DFT results

At the r²SCAN level, RhPdPt6 (P4/mmm) shows a d ln μ/d ln V of the magnetic moment μ of 3.17 and a B of 250 GPa.
At the r²SCAN level, Co3FeS8 (R-3) shows a d ln μ/d ln V of the magnetic moment μ of 1.21 and a B of 123 GPa.
At the r²SCAN level, CrNi15Al4 (P4/mmm) shows a d ln μ/d ln V of the magnetic moment μ of 1.85 and a B of 201 GPa.
According to r²SCAN, CrRhPt2 (P4/mmm) has a d ln μ/d ln V of the magnetic moment μ of 1.64 and a B of 236 GPa.
At the r²SCAN level, TaCo2Ir (P4/mmm) shows a d ln μ/d ln V of the magnetic moment μ of 2.63 and a B of 258 GPa.
At the r²SCAN level, TaFe5 (F-43m) shows a d ln μ/d ln V of the magnetic moment μ of 0.91 and a B of 180 GPa.
At the r²SCAN level, ZrCo3B (Pm-3m) shows a d ln μ/d ln V of the magnetic moment μ of 4.58 and a B of 185 GPa.
According to r²SCAN, FePd5 (P-62m) has a d ln μ/d ln V of the magnetic moment μ of 0.09 and a B of 184 GPa.
According to r2SCAN+U, CrVF5 (C2/c) has a d ln μ/d ln V of the magnetic moment μ of 0.04 and a B of 84.1 GPa.
According to r²SCAN, TiTa5W4 (P4/mmm) has a d ln μ/d ln V of the magnetic moment μ of 5.21 and a B of 223 GPa.
At the r²SCAN level, La3CoIn3Si2 (P-62m) shows a d ln μ/d ln V of the magnetic moment μ of 1.90 and a B of 70.5 GPa.
At the r²SCAN level, Fe6PdPt (Cmmm) shows a d ln μ/d ln V of the magnetic moment μ of 0.37 and a B of 186 GPa.
At the r²SCAN level, MgCrIr2 (P4/mmm) shows a d ln μ/d ln V of the magnetic moment μ of 0.80 and a B of 192 GPa.
At the r²SCAN level, ZrCoNiAl (F-43m) shows a d ln μ/d ln V of the magnetic moment μ of 0.69 and a B of 157 GPa.
At the r²SCAN level, Fe3Ge2 (R-3m) shows a d ln μ/d ln V of the magnetic moment μ of 1.11 and a B of 122 GPa.
According to r2SCAN+rVV10, NaCl-type CeP has a d ln μ/d ln V of the magnetic moment μ of 1.52 and a B of 64.7 GPa.
At the r²SCAN level, BaCoAuP (P4/nmm) shows a d ln μ/d ln V of the magnetic moment μ of 1.48 and a B of 73.4 GPa.
At the r²SCAN level, GaCrRhO6 (P4_2nm) shows a d ln μ/d ln V of the magnetic moment μ of 1.42 and a B of 230 GPa.
According to r²SCAN, ZrNiRuAl (F-43m) has a d ln μ/d ln V of the magnetic moment μ of 6.16 and a B of 176 GPa.
At the r²SCAN level, Y12Co6Cu (Im-3) shows a d ln μ/d ln V of the magnetic moment μ of 3.20 and a B of 50.0 GPa.
According to r²SCAN, HfCoPt6 (P4/mmm) has a d ln μ/d ln V of the magnetic moment μ of 0.48 and a B of 244 GPa.
According to r2SCAN+U, VO2(M1) has a d ln μ/d ln V of the magnetic moment μ of 0.70 and a B of 208 GPa. Measurements on it find a bulk modulus of 213 GPa (monoclinic M1, 300 K, high-pressure powder XRD).
At the r²SCAN level, Co3PdGa4 (Pmmm) shows a d ln μ/d ln V of the magnetic moment μ of 1.59 and a B of 170 GPa.
At the r²SCAN level, Ti4In (Immm) shows a d ln μ/d ln V of the magnetic moment μ of 3.03 and a B of 106 GPa.
At the r²SCAN level, Ir2FeAl (Fm-3m) shows a d ln μ/d ln V of the magnetic moment μ of 0.29.
At the r²SCAN level, FePt9In2 (P4/mmm) shows a d ln μ/d ln V of the magnetic moment μ of 0.68 and a B of 227 GPa.
At the r²SCAN level, LuMnSi (Pnma) shows a d ln μ/d ln V of the magnetic moment μ of 0.78 and a B of 91.3 GPa.
At the r²SCAN level, Ni8Cu (I4/mmm) shows a d ln μ/d ln V of the magnetic moment μ of 0.55 and a B of 215 GPa.
According to r²SCAN, FeCo2NiN (P4/mmm) has a d ln μ/d ln V of the magnetic moment μ of 0.70 and a B of 213 GPa.
At the r²SCAN level, MgCoZn (Imma) shows a d ln μ/d ln V of the magnetic moment μ of 1.00 and a B of 94.0 GPa.
According to r²SCAN, Y2CrZnC (P4/mmm) has a d ln μ/d ln V of the magnetic moment μ of 0.80 and a B of 91.0 GPa.
At the r²SCAN level, Fe5Co6Zn (Immm) shows a d ln μ/d ln V of the magnetic moment μ of 0.29 and a B of 207 GPa.